DFT results

MgZnO2 (space group R3m), +1.5% biaxial strain in the (0001) plane by rigid-ion Morse (force field) → lowest zone-centre optic mode frequency (negative when imaginary) 119.8 cm-1
TiHfCN (space group P4/mmm) by SevenNet-0 (machine-learned potential) → lowest zone-centre optic mode frequency (negative when imaginary) 155.2 cm-1
ordered Cd₀.₅Zn₀.₅Cl₂, two-dimensional structure, under an in-plane biaxial strain of +2.4% by LDA → lowest zone-centre optic mode frequency (negative when imaginary) 58.09 cm-1
hcp cadmium (space group P6₃/mmc), pressure: 3 GPa by r²SCAN → lowest zone-centre optic mode frequency (negative when imaginary) 47.33 cm-1
ordered Cd₀.₅Zn₀.₅S (space group P4̄m2), +2.25% (001) biaxial strain by PBEsol → lowest zone-centre optic mode frequency (negative when imaginary) 70.05 cm-1, mean clamped-ion dielectric constant 6.286, static refractive index n(0) averaged over directions 2.507
lanthanum scandate (space group P6̄m2) by vdW-DF-C09 → lowest zone-centre optic mode frequency (negative when imaginary) 114.4 cm-1
RuTl₂ (space group Fddd) by PBEsol → lowest zone-centre optic mode frequency (negative when imaginary) -49.31 cm-1
MgB2 (space group P6/mmm), on the lattice of YB2 by PET-MAD-S 1.6 (machine-learned potential) → lowest zone-centre optic mode frequency (negative when imaginary) 191.1 cm-1
α-yttrium dicarbide, sheared by +2.25% between the [001] and [100] axes by MACE-MPA-0 (machine-learned potential) → lowest zone-centre optic mode frequency (negative when imaginary) 283.4 cm-1
ordered HfSi₀.₈₇₅Ge₀.₁₂₅ (space group C2/m) by PET-MAD-S 1.6 (machine-learned potential) (remark: doubtful: it relaxed to a cell whose proportions differ from the given one's by over 8%) → lowest zone-centre optic mode frequency (negative when imaginary) -134.4 cm-1
niobium carbide (space group P6̄m2), in the NbN lattice by PBEsol → lowest zone-centre optic mode frequency (negative when imaginary) 545.5 cm-1, phonon-limited basal-plane resistivity at room temperature 37.49 μΩ cm, c-axis electron-phonon resistivity at room temperature 36.51 μΩ cm, e-ph coupling constant 1.247, electronic mean free path ℓ at room temperature 2.092 nm [experiment: unstrained NbC (Fm-3m): resistivity 35 μΩ cm (295 K, handbook value), electron–phonon coupling constant 0.72; unstrained NbC (cubic (A1), Fm-3m): resistivity 35 μΩ cm]
Y₂ScInN₄ (space group R3̄m) by PBEsol → lowest zone-centre optic mode frequency (negative when imaginary) 93.37 cm-1, mean clamped-ion dielectric constant 9.879, static refractive index n(0) averaged over directions 3.143
WRu₂Al (space group Fm3̄m) by LDA → lowest zone-centre optic mode frequency (negative when imaginary) 150.4 cm-1
ordered Zn₀.₅Cd₀.₅Te (space group P4̄m2) by PBEsol → lowest zone-centre optic mode frequency (negative when imaginary) 44.55 cm-1
GaAl₂P₂Sb (space group Cm) by PBEsol → lowest zone-centre optic mode frequency (negative when imaginary) 71.89 cm-1
cadmium metaarsenate (space group P3̄1m) by PBEsol → lowest zone-centre optic mode frequency (negative when imaginary) 133.4 cm-1, orientation-averaged phonon thermal conductivity at room temperature 10.57 W/(m K), κ_ph(300 K) perpendicular to the c axis 12.98 W/(m K), orientation-averaged phonon thermal conductivity at room temperature for isotopically pure material 10.73 W/(m K)
AgAuSn (space group I4/mmm) by PBEsol → lowest zone-centre optic mode frequency (negative when imaginary) 40.27 cm-1
Ta2RuAl5 (space group P4/mmm) by MACE-MPA-0 (machine-learned potential) → lowest zone-centre optic mode frequency (negative when imaginary) -28.56 cm-1
Pb₂CdSTe₂ (space group P3̄m1) by LDA → lowest zone-centre optic mode frequency (negative when imaginary) 50.31 cm-1
BaFI (space group F4̄3m), pressure: 4 GPa by LDA → lowest zone-centre optic mode frequency (negative when imaginary) -27.75 cm-1
MgZn₂SSe₂ (space group I4̄m2) by PBEsol → lowest zone-centre optic mode frequency (negative when imaginary) 60.59 cm-1, mean clamped-ion dielectric constant 6.002, orientation-averaged phonon thermal conductivity at room temperature 11.10 W/(m K), κ_ph(300 K) perpendicular to the c axis 12.74 W/(m K), orientation-averaged phonon thermal conductivity at room temperature for isotopically pure material 11.59 W/(m K), static refractive index n(0) averaged over directions 2.450
cubic rhenium trioxide, uniaxial strain ε = +1% along [001] by PBEsol → lowest zone-centre optic mode frequency (negative when imaginary) 344.6 cm-1
TiNbC₂ (space group P3̄m1) by r²SCAN → lowest zone-centre optic mode frequency (negative when imaginary) 92.44 cm-1, phonon-limited basal-plane resistivity at room temperature 47.71 μΩ cm, c-axis electron-phonon resistivity at room temperature 53.66 μΩ cm, e-ph coupling constant 0.988, electronic mean free path ℓ at room temperature 2.954 nm
InGa₂PBi₂ (space group I4̄m2) by PET-OMat-S (machine-learned potential) → lowest zone-centre optic mode frequency (negative when imaginary) 23.89 cm-1